SnBeN₂ (space group Pna2₁); HSE06 hybrid DFT; calculated VBM–CBM gap: 2.6 eV
WO₅P (space group Pna2₁); r2SCAN+U and HSE06; static k value: 12
CaCrO4 (space group I41/amd); r2SCAN meta-GGA; root-mean-square displacement of Ca along one axis at 0 K: 0.048 Å; root-mean-square displacement of Cr along one axis at 0 K: 0.040 Å; root-mean-square displacement of O along one axis at 0 K: 0.065 Å
NiCo₃ (space group Pm3̄m), at 3 gigapascals; HISS (remark: without LO-TO splitting); top zone-centre optical mode: 330 cm^-1
ordered Sn₀.₄Si₀.₂Ge₀.₄ (space group C2/m), (1 1 0) face, 9.7-Å-thick slab; r2SCAN meta-GGA; work function: 4.4 eV
GaY₅S₅ (space group C2/m); r2SCAN meta-GGA; percentage of solar radiation absorbed by an opaque slab: 70 %; T_vis of a 10 nm film: 64 %; width of the hyperbolic frequency range: 0.00 eV; mean interband ε″ (800–2500 nm): 11
GaAgSrGe₂ (space group I4̄m2); HSE06 hybrid DFT; ΔHf: -0.3 eV per atom
GdSeO₃Cl (space group Pnma); r2SCAN and HSE06; electronic dielectric constant: 3.09; lattice contribution to the permittivity ε_latt: 5.56; RI: 1.76; double refraction: 0.099; reflectance in the transparent region below the gap: 0.075; electronic polarizability αe: 11.3 Å³ per formula unit
InPtZr (space group P6̄2c); r2SCAN meta-GGA; magnitude of CQ(In): 123 MHz; highest ν_NQR(In): 20.1 MHz
BaSiO3 (space group R-3m), -1.5% uniaxial strain along [1-100]; HSE06 hybrid DFT; calculated min. direct gap: 5.710 eV
beta-Mo₂SmRbO₈, substitutional Nb impurity at the Mo site; r2SCAN with HSE06 band edges (remark: further charges may be stable); FWHM at room temperature of the luminescence from electron capture by a centre of charge 0: 0.70 eV
Ga₃YSr (space group Cmcm); r2SCAN meta-GGA; principal component of the electric field gradient at the strontium site: -0.61 ×10²¹ V/m²; η of the EFG at Sr: 0.44; magnitude of CQ(Sr): 4.46 MHz; highest ν_NQR(Sr): 0.732 MHz; principal component of the electric field gradient at the yttrium site: -1.74 ×10²¹ V/m²; η of the EFG at Y: 0.62
beta-HgAg₂I₄, (1 1 0) face, terminated by a half layer of AgI₂ over I, from the bulk band edges; HSE06 hybrid DFT; VBM depth below vacuum: 6.9 eV
NaTaO₃/PbSnO₃ heterostructure, coherently strained to (001)-oriented GdScO₃; a dielectric-dependent hybrid + SOC; valence band offset (NaTaO₃ relative to PbSnO₃): -0.661 eV; calculated Eg(NaTaO₃): 4.162 eV; calculated Eg(PbSnO₃): 3.220 eV
GaNi₂Ba₂ (space group C2/c); r2SCAN meta-GGA; optical absorption per unit volume of a small spherical particle in water between 400 and 700 nm: 21 μm²/μm³; optical absorption per unit volume of a small spherical particle in water between 700 and 1350 nm: 6.0 μm²/μm³
Ga₂GeS (space group I4̄2d); r2SCAN meta-GGA (remark: signs depend on the cell's orientation); electronic contribution to the Pockels coefficient r63: 3.62 pm/V; electronic contribution to the Pockels coefficient r41: 3.30 pm/V
InV₄Hf (space group F4̄3m); r2SCAN meta-GGA; Hf 5d electron count per atom (filled states): 3.1; band center ε_5d − EF of occupied Hf states: -1.71 eV; V 3d electron count per atom (filled states): 4.0; band center ε_3d − EF of occupied V states: -1.45 eV; In 5s electron count per atom (filled states): 1.1; band center ε_5s − EF of occupied In states: -6.58 eV
F-43m CdTe(110) on Amm2 KNbO3(010); r2SCAN+rVV10 with HSE06 band edges; valence band offset (CdTe relative to KNbO₃): 2.50 eV; conduction band offset (CdTe relative to KNbO₃): 0.50 eV
CaF2-type Ga₂Pt; PBEsol + SOC; free-carrier plasma frequency: 7.9 eV; rms Fermi velocity: 1.04 ×10⁶ m/s; Fermi-level density of states g(EF) summed over spin: 0.38 per eV per atom; EPC constant λ: 0.65; electron-phonon coupling parameter for transport: 0.64; energy below which phonons contribute 50% of the transport coupling constant λtr: 7.5 meV
EuLiBS₃ (space group Pnma); r2SCAN meta-GGA; magnetization M: 1.2 μB/atom
wurtzite GaN (space group P63mc), +4.5% shear strain between [1-100] and [11-20]; DFT-LDA (remark: without LO-TO splitting); top zone-centre optical mode: 697 cm^-1 [experimental value: unstrained GaN (P63mc): highest zone-centre phonon = 692 cm⁻¹ (300 K, inelastic x-ray scattering)]
Fd-3m C(110) on Ama2 Sr2SnS4(010); r2SCAN+rVV10; shortest interatomic distance across the interface: 1.94 Å
AlInPAs (space group Pmm2), uniaxial [001] strain of +1.5%, laterally clamped; r2SCAN meta-GGA; calculated VBM–CBM gap: 1.3 eV
NbTaCu₆Te₈ (space group P4̄m2), absolute temperature 600 K; r2SCAN+rVV10; single-grain lattice thermal conductivity κl (a axis, 100 nm grain): 1.5 W/(m·K); b-axis κph within one 100 nm crystallite: 1.5 W/(m·K); lattice contribution to the thermal conductivity along c within one grain of size 100 nm: 1.5 W/(m·K)